DFT results

Q: What does PET-OMAD-S (machine-learned potential) give for tungstic oxide (Pm-3m, no. 221) (remark: without LO-TO splitting)?
A: The maximum zone-center phonon frequency (no LO-TO splitting) is 582 1/cm.

Q: What does DFT-PBEsol give for YGaN2 (I-42d, no. 122) (remark: without LO-TO splitting)?
A: The maximum zone-center phonon frequency (no LO-TO splitting) is 633 1/cm.

Q: What does DFT-r2SCAN give for Mo3Te2O15 (Cc, no. 9) (remark: without LO-TO splitting)?
A: The maximum zone-center phonon frequency (no LO-TO splitting) is 1026 1/cm.

Q: What does PET-OMat-S (machine-learned potential) give for Na2ZnGe (F-43m, no. 216) (remark: without LO-TO splitting)?
A: The maximum zone-center phonon frequency (no LO-TO splitting) is 201 1/cm.

Q: What does DFT-PBEsol give for antifluorite dipotassium telluride (-1% uniaxial deformation along [001]) (remark: without LO-TO splitting)?
A: The maximum zone-center phonon frequency (no LO-TO splitting) is 114 1/cm.

Q: What does r²SCAN+rVV10 give for KTlTe2 (I4/mcm) (remark: without LO-TO splitting)?
A: The maximum zone-center phonon frequency (no LO-TO splitting) is 153 1/cm.

Q: What does DFT-PBEsol give for InAl2N2As (I-4m2, no. 119) (remark: without LO-TO splitting)?
A: The maximum zone-center phonon frequency (no LO-TO splitting) is 559 1/cm.

In experiments on ZnTe (zinc blende, F-43m), the highest zone-centre phonon is 177 cm⁻¹ (single crystal, 300 K, off-resonance Raman).
Task: estimate the DFT-PBEsol result for wurtzite zinc telluride (remark: without LO-TO splitting).
Answer: maximum zone-center phonon frequency (no LO-TO splitting) 185 1/cm

Task: estimate the MACE-MPA-0 (machine-learned potential) result for B1 lanthanum monotelluride (ε_biax = -3% in the (111) plane) (remark: without LO-TO splitting).
Answer: maximum zone-center phonon frequency (no LO-TO splitting) 141 1/cm

Q: What does DFT-PBEsol give for orthorhombic barium dibromide (remark: without LO-TO splitting)?
A: The maximum zone-center phonon frequency (no LO-TO splitting) is 133 1/cm.

Task: estimate the PET-MAD-S 1.6 (machine-learned potential) result for AlB2-type TaB2 (P6/mmm) (-3% biaxial strain in the (11-20) plane) (remark: without LO-TO splitting).
Answer: maximum zone-center phonon frequency (no LO-TO splitting) 924 1/cm

Measurements on CsI (Pm-3m) find a highest zone-centre phonon of 63.7 cm⁻¹ (give or take 1.7).
Task: estimate the DFT-PBE result for rocksalt caesium iodide (remark: without LO-TO splitting).
Answer: maximum zone-center phonon frequency (no LO-TO splitting) 54 1/cm

Task: estimate the PET-OMAD-S (machine-learned potential) result for NaGe2 (P-3m1, no. 164) (remark: without LO-TO splitting).
Answer: maximum zone-center phonon frequency (no LO-TO splitting) 245 1/cm

Experiment gives Sn (β-Sn, I41/amd) at ambient pressure a highest zone-centre phonon of 132.5 cm⁻¹ (Γ5 mode, neutron scattering).
Q: What does PBE+D3(BJ) give for beta-elemental tin (under 1.5 GPa) (remark: without LO-TO splitting)?
A: The maximum zone-center phonon frequency (no LO-TO splitting) is 137 1/cm.

Measurements on SiC (3C (zinc blende), F-43m) at ambient pressure find a highest zone-centre phonon of 797.5 cm⁻¹ (292 K, FTIR reflectance).
Task: estimate the Tersoff (force field) result for 3C-carborundum (F-43m, no. 216) (under 15 GPa) (remark: without LO-TO splitting).
Answer: maximum zone-center phonon frequency (no LO-TO splitting) 1057 1/cm

In the lab, LiGaTe2 (I-42d) at ambient pressure shows a highest zone-centre phonon of 340 cm⁻¹ (Raman and infrared spectra).
Q: What does PET-OMAD-S (machine-learned potential) give for chalcopyrite lithium gallium ditelluride (under 2 GPa) (remark: without LO-TO splitting)?
A: The maximum zone-center phonon frequency (no LO-TO splitting) is 374 1/cm.

Task: estimate the PET-OMAD-S (machine-learned potential) result for ordered Cd0.25Zn0.75O (Cm, no. 8) (remark: without LO-TO splitting).
Answer: maximum zone-center phonon frequency (no LO-TO splitting) 527 1/cm

Q: What does DFT-PBEsol give for PdNiSi4 (P4/mmm, no. 123) (remark: without LO-TO splitting)?
A: The maximum zone-center phonon frequency (no LO-TO splitting) is 368 1/cm.

Q: What does MACE-MPA-0 (machine-learned potential) give for B2 TiRu (Pm-3m, no. 221) (ε_biax = +1% in the (001) plane) (remark: without LO-TO splitting)?
A: The maximum zone-center phonon frequency (no LO-TO splitting) is 202 1/cm.

Task: estimate the DFT-r2SCAN result for AgGaGeSe4 (I-4, no. 82) (remark: without LO-TO splitting).
Answer: maximum zone-center phonon frequency (no LO-TO splitting) 274 1/cm

Task: estimate the r²SCAN+rVV10 result for titanium oxydifluoride (Cc, no. 9) (remark: without LO-TO splitting).
Answer: maximum zone-center phonon frequency (no LO-TO splitting) 923 1/cm

In the lab, RbF (Fm-3m) shows a highest zone-centre phonon of 156 cm⁻¹ (far-infrared reflection).
Q: What does DFT-PBEsol give for rocksalt rubidium fluoride (Fm-3m, no. 225) (remark: without LO-TO splitting)?
A: The maximum zone-center phonon frequency (no LO-TO splitting) is 150 1/cm.

Q: What does DFT-PBEsol give for Nb2Si2CN (P4mm) (remark: without LO-TO splitting)?
A: The maximum zone-center phonon frequency (no LO-TO splitting) is 638 1/cm.

Q: What does DFT-PBEsol give for B2 MgAu (-2.4% uniaxial deformation along [001]) (remark: without LO-TO splitting)?
A: The maximum zone-center phonon frequency (no LO-TO splitting) is 207 1/cm.

Task: estimate the DFT-r2SCAN result for Sr2ScSbO6 (Fm-3m, no. 225) (remark: without LO-TO splitting).
Answer: maximum zone-center phonon frequency (no LO-TO splitting) 824 1/cm

Task: estimate the rev-vdW-DF2 result for Pd2Cd3 (P-3m1, no. 164) (remark: without LO-TO splitting).
Answer: maximum zone-center phonon frequency (no LO-TO splitting) 177 1/cm

Q: What does DFT-PBEsol give for TiMo2 (I4/mmm) (remark: without LO-TO splitting)?
A: The maximum zone-center phonon frequency (no LO-TO splitting) is 264 1/cm.

In the lab, unstrained HgSe (F-43m) shows a highest zone-centre phonon of 132 cm⁻¹ (far-infrared reflectivity).
Task: estimate the DFT-PBEsol result for wurtzite mercuric selenide (using the CdSe cell parameters) (remark: without LO-TO splitting).
Answer: maximum zone-center phonon frequency (no LO-TO splitting) 184 1/cm

Task: estimate the PET-MAD-S 1.6 (machine-learned potential) result for Sn3CGe2 (Cm) (remark: without LO-TO splitting).
Answer: maximum zone-center phonon frequency (no LO-TO splitting) 550 1/cm

Q: What does DFT-r2SCAN give for Rb2Sr(CO3)2 (R-3m, no. 166) (remark: without LO-TO splitting)?
A: The maximum zone-center phonon frequency (no LO-TO splitting) is 1417 1/cm.

Q: What does PET-OMAD-S (machine-learned potential) give for WMo (P4/nmm) (remark: without LO-TO splitting)?
A: The maximum zone-center phonon frequency (no LO-TO splitting) is 233 1/cm.

Q: What does PET-OMAD-S (machine-learned potential) give for PbCdSe2 (R-3m) (remark: without LO-TO splitting)?
A: The maximum zone-center phonon frequency (no LO-TO splitting) is 157 1/cm.